SrCaS6 in P-4 by GGA-PBEsol -> static ε$_{r}$ 17.0
monoclinic MnBF$_{5}$ in C2/c, No. 15 by r2SCAN+U and HSE06 -> static ε$_{r}$ 5.0
tetragonal Ag$_{2}$BeGeS$_{4}$ in I$\bar{4}$2m, No. 121 by LDA (remark: doubtful) -> static ε$_{r}$ 10.5
cubic Ag$_{3}$KS$_{2}$ in Fd$\bar{3}$m, No. 227 by r²SCAN (remark: has imaginary modes) -> static ε$_{r}$ 9.1
Nb2FePtSn2 in I-42d by r²SCAN -> static ε$_{r}$ 37.8
rhombohedral InAg$_{3}$F$_{6}$ in R$\bar{3}$c, No. 167 by r²SCAN -> static ε$_{r}$ 7.2
orthorhombic ZnLa$_{2}$O$_{4}$ in Pnma, No. 62 by r²SCAN -> static ε$_{r}$ 14.7
Cd4TeSe3 in R3m by r2SCAN and r2SCAN+rVV10 -> static ε$_{r}$ 10.3
orthorhombic SrGaO$_{4}$B in Pccn, No. 56 by r²SCAN -> static ε$_{r}$ 7.5
monoclinic ordered BeHg$_{0.5}$Zn$_{0.5}$Se$_{2}$ in Cm, No. 8, +5.4% [100]/[010] shear strain by GGA-PBEsol (remark: doubtful) -> static ε$_{r}$ 11.9
triclinic InLi$_{2}$RbBr$_{4}$Cl$_{2}$ in P$\bar{1}$, No. 2 by r2SCAN+D3(BJ)-ATM -> static ε$_{r}$ 6.9
ZnIn2SnO6 in R3 by r2SCANh -> static ε$_{r}$ 12.8
P2-CoNaO$_{2}$ by r2SCAN+U -> static ε$_{r}$ 8.0
cubic Cu$_{3}$N by r²SCAN -> static ε$_{r}$ 12.9
monoclinic NbFeTe$_{3}$ in P2$_{1}$/m, No. 11 by PBEsol+U -> static ε$_{r}$ 30.5
monoclinic Cd$_{2}$Sb$_{2}$O$_{7}$ in C2/m, No. 12 by GGA-PBEsol -> static ε$_{r}$ 11.3
zincblende MgTe, +0.8% isotropic strain within the (001) plane by GGA-PBEsol -> static ε$_{r}$ 7.9 [expt.: unstrained MgTe (β, wurtzite, P63mc): static permittivity 6.1]
cubic NbAg$_{3}$Se$_{4}$ in P$\bar{4}$3m, No. 215 by r2SCAN and r2SCAN+rVV10 -> static ε$_{r}$ 5.9
orthorhombic Zn$_{2}$NF in Pna2$_{1}$, No. 33 by r²SCAN -> static ε$_{r}$ 7.7
tetragonal WBaO$_{4}$, -1% isotropic strain within the (001) plane by r²SCAN -> static ε$_{r}$ 8.7 [expt.: unstrained WBaO4 (I41/a): static permittivity 8.2 (ceramic, microwave)]
monoclinic Cs$_{3}$VO$_{8}$C in Cm, No. 8 by r²SCAN -> static ε$_{r}$ 7.0
cubic WMgSrBaO$_{6}$ in F$\bar{4}$3m, No. 216 by r²SCAN -> static ε$_{r}$ 25.3
trigonal Zn$_{2}$MgS$_{2}$Se in P3m1, No. 156 by GGA-PBEsol -> static ε$_{r}$ 8.6
rhombohedral CdCa$_{2}$TeO$_{6}$ in R3, No. 146 by r²SCAN -> static ε$_{r}$ 12.2
Zr7O11N2 in P1 by r²SCAN -> static ε$_{r}$ 31.1
rhombohedral AlNaS$_{2}$ in R$\bar{3}$m, No. 166 by GGA-PBEsol -> static ε$_{r}$ 11.6
tetragonal ZnRb$_{2}$GeSe$_{4}$ in I$\bar{4}$2m, No. 121, -3% isotropic strain within the (100) plane by GGA-PBEsol -> static ε$_{r}$ 8.9
orthorhombic TaLuO$_{4}$ in Cmcm, No. 63 by r2SCAN+D3(BJ)-ATM -> static ε$_{r}$ 9.1 [expt.: TaLuO4 (M'-type fergusonite, P2/a, P2/c): static permittivity 16.2 (ceramic, 300 K, infrared reflectivity fit)]
monoclinic Se$_{2}$O$_{5}$ in P2$_{1}$/c, No. 14 by r2SCAN and r2SCAN+rVV10 -> static ε$_{r}$ 9.6
scheelite-type LuAsO$_{4}$, in the LuVO$_{4}$ lattice by r2SCAN+D3(BJ)-ATM -> static ε$_{r}$ 12.3
AlGaSi2O6 in P31m by r2SCAN+D3(BJ)-ATM -> static ε$_{r}$ 7.3
Ba3InAs3 in Pnma by r2SCAN and r2SCAN+rVV10 -> static ε$_{r}$ 17.8